First-principles data

We ran r²SCAN on CdCsSe3Y in R3m and found that its density is 5.03 g/cm³ and its energy above competing phases is 26 meV/atom. In the lab, CdCsSe3Y (orthorhombic, Cmcm) shows a density of 5.114 g/cm³ (153 K, calculated from X-ray cell).
When BaReO3Cl3 in Pc is calculated with r2SCAN+rVV10, the density is 4.69 g/cm³ and the cohesive energy is 4.85 eV/atom.
We ran PBE on Mn2Ta in Fd-3m (NM calculation) and found that its density is 12.28 g/cm³, its cohesive energy is 5.51 eV/atom and its states at Fermi level is 1.76 per eV per atom.
When Br4Li2V in Cmmm is calculated with r2SCAN+U, the largest atomic moment is 2.59 μB, the magnetisation is 0.00 T and the lead of parallel spins over the best other order is -5 meV per magnetic atom.
When As2BaMo2 in Cm is calculated with r2SCAN+rVV10, the density is 6.09 g/cm³, the energy above competing phases is 39 meV/atom, the cohesive energy is 4.74 eV/atom and the states at Fermi level is 0.48 per eV per atom.
We ran r²SCAN on Ba5Hf3O15Sb2 in P4/nmm (NM calculation) and found that its formation energy is -3.08 eV/atom.
When As2BIn2Sb in I-4m2 is calculated with MACE-MPA-0 (machine-learned potential) (remark: doubtful: it relaxed to a cell whose proportions differ from the given one's by over 8%), the lowest optical phonon at the zone centre (negative if imaginary) is 28.11 cm⁻¹.
We ran PBE on BiF6KRb2 in Fm-3m and found that its formation energy is -2.62 eV/atom.
When WMoTe4 in P-6m2 (-0.5% biaxial strain in the (0001) plane) is calculated with LDA, the energy relative to the unstrained cell is 0.713 meV/atom and the mean in-plane stress, positive in tension is -0.871 GPa.
When LaOs3W3Zr2 in P-3m1 is calculated with r²SCAN, the volume is 18.5 Å³/atom.
We ran r2SCAN+D3(BJ) on corundum-type In2O3 in R-3c (+3% shear strain between [1-100] and [0001]) and found that its static dielectric constant is 12.0.
When cesium silver bismuth chloride double perovskite in Fm-3m is calculated with HSE06, the calculated least direct gap is 3.85 eV.
We ran GFN1-xTB (tight binding) on Sn3Si5 in P-4m2 and found that its lowest optical phonon at the zone centre (negative if imaginary) is 22.92 cm⁻¹.
We ran a calculation of effective masses (r2SCAN on HSE06+D3's structure, without spin-orbit coupling) on molybdenum ditelluride in P63/mmc and found that its hole mass in the lightest direction is 1.01 mₑ, its hole mass in the heaviest direction is 2.35 mₑ, its holes' distance to the next band at their edge is 0.18 eV, its electrons' least distance to the next band, among the states near their edge is 0.66 eV and its holes' least distance to the next band, among the states near their edge is 0.00 eV.
We ran r²SCAN on ZrBeB in Pmma and found that its density is 5.22 g/cm³, its cohesive energy is 5.84 eV/atom and its states at Fermi level is 0.29 per eV per atom.
We ran PET-MAD-S 1.6 (machine-learned potential) on AlGeTi3 in Pm-3m and found that its lowest optical phonon at the zone centre (negative if imaginary) is -130.6 cm⁻¹.
When RbAg2PS4 in I-42m is calculated with an optimally tuned hybrid with spin-orbit coupling, the calculated band gap is 2.98 eV.
When BiLaO2Te in P3m1 is calculated with r2SCAN+D4, the density is 7.75 g/cm³ and the energy above competing phases is 152 meV/atom.
When rock-salt lead telluride is calculated with LDA, the volume is 32.3 Å³/atom. Measurements on it find a volume of 33.60 Å³/atom (diffraction).
When hexagonal cadmium selenide ((0001) plane strained biaxially by -1%) is calculated with PET-OMat-S (machine-learned potential), the energy relative to the unstrained cell is 1.514 meV/atom and the mean in-plane stress, positive in tension is -0.813 GPa.
When BaF4Li2 in P2 (gap: HSE06) is calculated with the Bethe-Salpeter equation (on r2SCAN's bands), the binding energy of the lowest singlet exciton by the Bethe-Salpeter equation is 1.212 eV, the height of the first bright exciton above the lowest singlet is 594 meV, the total oscillator strength of the first bright exciton is 0.28 per nm³, the best-polarised oscillator strength of the first bright exciton is 0.8 per nm³ and the height of the lowest singlet exciton above the lowest triplet is 35.9 meV.
When AsCeNi in P63/mmc is calculated with r²SCAN, the magnetic moment is 0.34 μB/atom.
When Co4O7Zn in C2/c is calculated with PBE+U, the largest spin moment on one atom is 2.930 μB.
When sodium hydroxide in P21/c is calculated with r²SCAN, the magnetic moment is 0.00 μB/atom.